{"formula": "SbPO5 (C2/c, 28 atoms per cell, diffraction)", "source": "measured", "cell volume V [Å³]": 346}
{"formula": "ScAl2 (Cu2Mg type, Fd-3m, 24 atoms per cell)", "source": "measured", "cell volume V [Å³]": 436}